DFT results

AM05 predicts that neutral cobalt on the ruthenium site (site 2 of 3) in Sc₆Ru₅Co (Immm) (24-atom supercell, referenced to the pure elements) (remark: doubtful: it includes the strain energy of another functional's geometry) has a formation energy E_f of 0.34 eV.

r2SCAN with HSE06's shift gives amorphous 68.4SiO₂–26.3CaO–5.3B₂O₃ (mol%) (remark: a learned potential made the glass) a calculated optical band gap (Tauc) of 6.754 eV and a real part of the refractive index at 633 nm of 1.556.

r2SCAN + SOC gives Ra(BF4)Cl (Pmn21) a hole-band spin splitting of 0.00 meV and a conduction band spin-splitting energy of 0.00 meV.

r2SCAN meta-GGA gives Mn4ZnC2P (P-6m2) an average Bader charge of Mn of 0.92 e, an average Bader charge of Zn of -0.19 e, an average Bader charge of C of -1.37 e and an average Bader charge of P of -0.73 e.

r2SCAN+U predicts that delafossite AgFeO2 (R-3m) has a conduction-band effective mass of 1.30 m_e.

r2SCAN shifted to the HSE06 gap predicts that Ba₂TiTaS₆ (R3̄m) has a calculated E_onset − Eg of 0.40 eV, a direct-transition absorption onset at α = 10 × 10⁴ cm⁻¹ of 0.98 eV, an absorption coefficient at 589 nm from direct transitions of 18 per μm and a maximum theoretical PV efficiency for a 0.5-micrometer-thick absorber (direct absorption only) of 13.0 %.

r2SCAN + SOC gives p-type conduction in BaSrPdO₃ (C2/m) (remark: The undoped crystal's own electrons and holes change the coefficient by 10 μV/K or more up to 10¹⁹ per cm³ at 600 K and up to 10²⁰ at 900 K, and the second set's often at heavier doping and lower temperature too. Those values, of which some even have their sign reversed, hang on the gap, and on giving electrons and holes the same relaxation time. r2SCAN usually makes a gap too narrow. HSE06 gives these bands a gap of 2.01 eV) a thermoelectric power at 300 K and a carrier density of 1e+18 cm⁻³ of 675 μV K⁻¹, a thermoelectric power at 300 K and a carrier density of 1e+19 cm⁻³ of 477 μV K⁻¹, a thermoelectric power at 300 K and a carrier density of 1e+20 cm⁻³ of 281 μV K⁻¹ and a thermoelectric power at 300 K and a carrier density of 1e+21 cm⁻³ of 118 μV K⁻¹.

HSE06 hybrid DFT predicts that SrMn₂As₂ (I4/mmm) (under 0.5 GPa pressure) has a calculated smallest valence-to-conduction band gap at the same k-point of 1.435 eV and a maximum spin magnetic moment on a single atom of 4.318 μB. As measured, SrMn2As2 (trigonal CaAl2Si2-type, P-3m1) at ambient pressure has an ordered moment of 3.6 μB (for Mn, neutron diffraction).

r2SCAN+U predicts that manganese(III) oxyhydroxide (MnO(OH)) (Pnma) has a modulus of the hydrogen nuclear quadrupole coupling e²Qq/h of 0.177 MHz and a highest nuclear quadrupole resonance frequency of hydrogen of 0.134 MHz.

r2SCAN+rVV10 predicts that Cs₃KCu₂P₂ (Pm) has a minimum copper–phosphorus bond distance d_min of 2.22 Å, a minimum potassium–phosphorus bond distance d_min of 3.45 Å, a minimum cesium–phosphorus bond distance d_min of 3.52 Å and a minimum cesium–copper bond distance d_min of 3.53 Å.

DFT (PBEsol) predicts that Ru₃Ag₂NiAl₂ (P4/mmm) has a calculated band gap of 0.00 eV.

r2SCAN meta-GGA predicts that Pd2TiSb (P4/mmm) has a Pd–Pd nearest-neighbor distance of 2.84 Å and a minimum titanium–antimony bond distance d_min of 2.84 Å.

r2SCAN meta-GGA predicts that TaNbCu₂Al₂ (Amm2) has a Ta 5d partial density of states at the Fermi level per eV per Ta atom of 0.57, a Nb 4d partial density of states at the Fermi level per eV per Nb atom of 1.26, a Cu 3d partial density of states at the Fermi level per eV per Cu atom of 0.15 and an Al 3p partial density of states at the Fermi level per eV per Al atom of 0.15.

r2SCAN+rVV10 gives Ca2MgSnCl8 (P2/m) an energy separation between the two highest valence bands of 1.40 eV.

r2SCAN meta-GGA predicts that ScHfNi4 (F-43m) has a bulk modulus B0 of 176 GPa.

r2SCAN+rVV10 gives K₂AlCl₄F (P4/mmm) an n-type DOS effective mass of 0.51 m_e, an effective density of states in the conduction band at 300 K of 9.1e+18 per cm³, a gap to the next-higher conduction band of 1.40 eV, a hole effective mass mp* of 1.6 m_e, a hole density-of-states effective mass of 1.9 m_e and an effective valence band density of states (300 K) of 6.7e+19 per cm³.

r2SCAN shifted to the HSE06 gap gives copper germanate (CuGeO₃) (R3̄) a direct-transition absorption onset at α = 1 × 10⁴ cm⁻¹ of 4.31 eV, a calculated E_onset − Eg of 0.00 eV, a direct-transition absorption onset at α = 10 × 10⁴ cm⁻¹ of 4.36 eV, an absorption coefficient at 589 nm from direct transitions of 0.00 per μm and a maximum theoretical PV efficiency for a 0.5-micrometer-thick absorber (direct absorption only) of 0.0 %.

r2SCAN meta-GGA gives HfMnZn₁₁ (C2/m) a mean atomic volume of 14.6 Å3/atom.

r2SCAN+U predicts that the (110) face of Sr₃Fe₂O₅ (Cmmm) (top layer half a layer of Sr, then O, from the bulk band edges) has a surface electron affinity χ of 2.11 eV.

r2SCAN+rVV10 predicts that KLiYCl5 (C2/c) has a hull distance of 38 meV/atom, a cohesive energy of 4.14 eV per atom and a crystal density of 2.32 g/cm3.

r2SCAN meta-GGA gives Hf₂FeRu (P4/mmm) an average interband dielectric loss factor ε″ over the 800–2500 nm band of 28.

r2SCAN meta-GGA gives ErRhIn (P6̄2m) a plasma energy of 3.38 eV, a Fermi-surface rms average of vF of 4.01 ×10⁵ m/s, a product of resistivity and mean free path of 18.7 ×10⁻¹⁶ Ω m², a lowest Drude plasma frequency of 2.89 eV, a ħω_p (max) of 4.19 eV and a resistivity × MFP along the best axis of 12.3 ×10⁻¹⁶ Ω m².

r2SCAN meta-GGA predicts that the (110) surface of AgCuAu2Sn2 (Cmme) (10.6 Å film) has an average nearest-neighbour interatomic distance of 2.687 Å, a slab thickness between the outermost nuclei of 8.612 Å and a shortest interatomic contact of 2.625 Å.

r2SCAN + SOC predicts that silver copper sulfide (AgCuS) (Pnma) (remark: The undoped crystal's own electrons and holes change the coefficient by 10 μV/K or more up to 10¹⁸ per cm³ at 600 K and up to 10¹⁹ at 900 K, and the second set's often at heavier doping and lower temperature too. Those values, of which some even have their sign reversed, hang on the gap, and on giving electrons and holes the same relaxation time. r2SCAN usually makes a gap too narrow) has a thermopower S (undoped, c direction, 300 K) of 83 μV K⁻¹, a thermopower S (undoped, c direction, 600 K) of 35 μV K⁻¹ and a thermopower S (undoped, c direction, 900 K) of 50 μV K⁻¹.